{"formula": "rhombohedral Bi₂MnGeS₆", "sg": "R3", "xc": "r²SCAN", "volume [Å³ per atom]": 22.5}
{"formula": "TiMo3B4", "sg": "Amm2", "xc": "r²SCAN", "colour CIELAB (L*)": 78, "colour CIELAB (a*)": 0.00, "colour CIELAB (b*)": 5, "colour CIELAB (C*)": 5}
{"formula": "Nb4GaC3", "sg": "P63/mmc", "xc": "r²SCAN+rVV10", "width of the hyperbolic range of photon energy [eV]": 0.00, "chroma C*": 2, "lightness L*": 81.4, "redness a*": 1, "yellowness b*": 2, "least plasma energy over polarisations [eV]": 2.73}
{"formula": "orthorhombic ordered SrGa₀.₂₅Al₀.₇₅", "sg": "Pmm2", "xc": "r²SCAN", "mean Bader charge (Sr) [e]": 1.29, "mean Bader charge (Ga) [e]": -1.92, "mean Bader charge (Al) [e]": -1.08}
{"formula": "tetragonal Dy₂Ti₃Si₄", "sg": "P4₁2₁2", "xc": "r²SCAN", "nearest neighbours (Si–Si) [Å]": 2.49, "nearest neighbours (Ti–Si) [Å]": 2.56, "nearest neighbours (Dy–Si) [Å]": 2.83}
{"formula": "monoclinic C₈H₁₂N₂NiO₄S₂", "sg": "P2₁", "xc": "r²SCAN+rVV10", "nearest neighbours (N–H) [Å]": 1.02, "nearest neighbours (H–C) [Å]": 1.09, "nearest neighbours (C–O) [Å]": 1.25, "nearest neighbours (C–S) [Å]": 1.81, "nearest neighbours (Ni–O) [Å]": 2.04}
{"formula": "hexagonal CrIr₂", "sg": "P6̄2m", "xc": "PET-OMat-S (machine-learned potential)", "energy of formation [eV per atom]": -0.17}
{"formula": "TlCNS", "sg": "Pbcm", "xc": "r²SCAN", "volume [Å³ per atom]": 21.6}
{"formula": "rhombohedral Ca₃SeO₆", "sg": "R3̄", "case": "free holes", "xc": "r²SCAN + SOC", "Seebeck coefficient at 300 K (doping 1e+18 per cm³) [μV/K]": 755, "Seebeck coefficient at 300 K (doping 1e+19 per cm³) [μV/K]": 556, "Seebeck coefficient at 300 K (doping 1e+20 per cm³) [μV/K]": 359, "Seebeck coefficient at 300 K (doping 1e+21 per cm³) [μV/K]": 166}
{"formula": "CaFe3Si2O8(OH)", "sg": "Pnma", "xc": "r²SCAN+U", "volume [Å³ per atom]": 10.5, "measured": "CaFe3Si2O8(OH) (P21/c): volume = 10.42 Å³/atom (138 K, diffraction)"}
{"formula": "orthorhombic lead(IV) sulfide (PbS₂)", "sg": "Pnnm", "xc": "mBJ", "calculated smallest direct gap [eV]": 1.764}
{"formula": "cubic Zn₄OS₃", "sg": "P4̄3m", "xc": "r²SCAN", "strongest infrared line [cm-1]": 280, "strongest infrared line's intensity [km/mol]": 2068, "total infrared intensity [km/mol]": 3003, "highest polar longitudinal frequency [cm-1]": 437}
{"formula": "hexagonal Nb₅C₄N", "sg": "P6̄m2", "xc": "r²SCAN", "bulk modulus [GPa]": 313}
{"formula": "orthorhombic Cl₃F", "sg": "Cmc2₁", "xc": "r²SCAN+rVV10", "energy above hull [meV/atom]": 41, "cohesive energy [eV/atom]": 1.55, "density [g/cm³]": 2.24}
{"formula": "tetragonal Ba₄GeP₄", "sg": "P4₂/nmc", "xc": "r²SCAN+rVV10", "quadrupole coupling size (Ge) [MHz]": 1.47, "highest NQR line (Ge) [MHz]": 0.245, "field gradient Vzz (P) [×10²¹ V/m²]": 9.52, "field gradient's asymmetry (P)": 0.27}
{"formula": "tetragonal MgGe₂", "sg": "P4₂/mnm", "xc": "HSE", "calculated band gap [eV]": 0.00}
{"formula": "tetragonal Ni₅InTe₂", "sg": "I4/mmm", "xc": "r²SCAN", "density [g/cm³]": 7.79, "energy above competing phases [meV/atom]": 1, "cohesive energy [eV/atom]": 3.95, "states at Fermi level [per eV per atom]": 0.37}
{"formula": "SrCuAs2", "sg": "Cmcm", "xc": "r²SCAN", "calculated band gap [eV]": 0.00}
{"formula": "monoclinic Sr₃GeBr₂", "sg": "C2/m", "case": "temperature: 600, bands: hse06, carriers: holes, doping: 19", "xc": "derived from AMSET without the carriers' screening of phonons (r²SCAN's bands fitted to HSE06's, with spin-orbit coupling), and from the phonons' Boltzmann equation (r²SCAN)", "peak figure of merit with holes at 600 K for the lattice scaled from 300 K": 0.457}
{"formula": "monoclinic Ca₈Ga₂Si", "sg": "C2/m", "xc": "r²SCAN", "magnetisation [T]": 0.063, "spin polarisation at Fermi level [%]": 64}
{"formula": "Fm3̄m Ag(111)/Pnma GeSe(100) interface", "xc": "r²SCAN+rVV10", "shortest distance across [Å]": 2.65, "interface dipole [eV]": 0.217}
{"formula": "VRuCoAg", "sg": "Pmmm", "xc": "r²SCAN", "remark": "doubtful", "energy of formation [eV per atom]": 0.18}
{"formula": "orthorhombic CoPt", "sg": "Pmma", "xc": "r²SCAN", "permittivity at 633 nm (ε1)": -11, "permittivity at 633 nm (ε2)": 33}
{"formula": "WCl4", "sg": "P-1", "xc": "r²SCAN+U+rVV10 and HSE06", "highest polar longitudinal frequency [cm-1]": 395}
{"formula": "tetragonal Sc₅Zn₂Te", "sg": "I4/mcm", "xc": "r²SCAN", "remark": "metallic, and in good metals electrons carry most of the heat", "bulk over shear modulus": 1.62, "longitudinal sound speed [km/s]": 5.26, "transverse sound speed [km/s]": 3.06, "mean sound speed [km/s]": 3.40, "Debye temperature [K]": 365, "minimum lattice thermal conductivity [W/(m K)]": 0.83}
{"formula": "BaSe3", "sg": "P-421m", "case": "P on Se's site, site 2c at 0 0.5 0.17", "xc": "r²SCAN+rVV10 with HSE06 band edges", "zero phonon line (electron capture at charge 0) [eV]": 1.00, "relaxation energy (electron capture at charge 0) [eV]": 0.37, "mean phonon energy (electron capture at charge 0) [meV]": 22, "lower bound on the Huang Rhys factor (electron capture at charge 0)": 16.9, "classical barrier to nonradiative capture (electron capture at charge 0) [eV]": 0.26, "emission peak if radiative (electron capture at charge 0) [eV]": 0.62}
{"formula": "monoclinic Y₄Ni₂InSi₄", "sg": "C2/m", "xc": "r²SCAN", "field gradient Vzz (Ni) [×10²¹ V/m²]": -2.22, "field gradient's asymmetry (Ni)": 0.81, "quadrupole coupling size (Ni) [MHz]": 8.72, "highest NQR line (Ni) [MHz]": 4.81, "field gradient Vzz (In) [×10²¹ V/m²]": -8.72, "field gradient's asymmetry (In)": 0.54}
{"formula": "tetragonal SrCuF₄", "sg": "I4/mcm", "xc": "r²SCAN shifted to the HSE06 gap", "refractive index at 589 nm (across c)": 1.47, "refractive index at 589 nm (along c)": 1.49}
{"formula": "orthorhombic Cu₂MnGeS₄", "sg": "Pmn2₁", "case": "at 300 K", "xc": "r²SCAN", "cubic forces at classical thermal displacements percent of harmonic": 22, "four phonon percent of heat carrying phonons scattering": 15, "tunnelling percent of conductivity": 3}
{"formula": "tetragonal La₂Au₃Zn₄Al", "sg": "P4̄m2", "xc": "r²SCAN", "reflectance (450 nm) [%]": 49, "reflectance (550 nm) [%]": 55, "reflectance (633 nm) [%]": 61, "reflectance (650 nm) [%]": 62}
{"formula": "orthorhombic CuSnAs₂", "sg": "Pmn2₁", "xc": "r²SCAN", "states at the Fermi level [per eV per atom]": 0.44}
{"formula": "cubic WRuGe₂(110) slab", "sg": "Fm3̄m", "case": "6.5 Å film", "xc": "r²SCAN+D3(BJ)-ATM", "density of states within about 0.2 eV of the Fermi level [states/eV per atom]": 0.863}